HSE gives O replacing As in Ti2Ir2BiAs (space group No. 6) (1b site (0.12, 0.5, 0.88)) a (-/2-) charge transition level above the VBM of 0.80 eV, a (-/2-) charge transition level below the CBM of 0.44 eV, a (2-/3-) charge transition level above the VBM of 0.89 eV and a (2-/3-) charge transition level below the CBM of 0.35 eV. AM05 gives Y3Ga (space group No. 221) a volume of 26 Å³ per atom. r²SCAN gives AgTiF6 (space group P-1) a G of 14.5 GPa, a Young's modulus E of 35.1 GPa, a Poisson's ratio (μ) of 0.21, a mass density of 4.04 g/cc, a bulk modulus of elasticity of 17.9 GPa and an A^U of 7.2. HSE predicts that a neutral Sb-on-Tl antisite (site 1 of 2) in TlSbSe2 (space group No. 1) (32-atom supercell) has a calculated largest energy gap near the Fermi level of 0.442 eV and a calculated ε(lowest unoccupied) − ε(highest occupied) of 0.000 eV. Experimentally, undoped TlSbSe2 (monoclinic, P21) has a band gap of 0.82 eV (single crystal). r²SCAN gives Hf2IrPtCu2Al2 (space group No. 115) a volume of 15 Å³ per atom. r2SCAN+rVV10 gives P42/mmc PtS(101) on R3m GeTe(11-20) a work per unit area to separate the interface into two free surfaces of 0.90 J m-2, a shortest interfacial contact distance of 2.48 Å and an interface dipole of 0.41 eV. r²SCAN predicts that the (110) surface plane of Pr2AlGe6 (space group No. 12) (terminated by 2 Ge, with Ge beneath) has a surface relaxation Δz of the outer Ge atoms (relative to the slab center, outward positive) of -0.17 Å. r²SCAN gives the (11-1) surface plane of Sr3CuIrO6 (space group No. 15) (Sr-terminated, with Sr and 2 O beneath) a μ_loc (topmost Cu atoms) of 0.58 Bohr magnetons and a μ_loc (topmost Ir atoms) of 0.46 Bohr magnetons. HSE predicts that Zn4B6O12Se (space group I-43m) has a calculated smallest direct gap of 6.20 eV and a calculated band-gap energy (incl. SOC) of 6.14 eV. When it is measured, the band gap is 4.42 eV (optical). r²SCAN gives NdNiGa (space group No. 62) a Ga NQCC (absolute value) of 16.6 MHz and a maximum gallium nuclear quadrupole resonance (NQR) frequency of 9.11 MHz. r2SCAN+rVV10 with HSE06 band edges predicts that a ZrSiO4(100)/Bi2O2Te(101) heterostructure has a barrier height for holes going from ZrSiO4 to Bi2O2Te of -3.47 eV. HSE predicts that Mg3IrO6 (space group No. 206) has a calculated smallest direct gap of 2.00 eV, a mass density of 5.64 g/cc and an energy relative to competing phases of 63 meV/atom.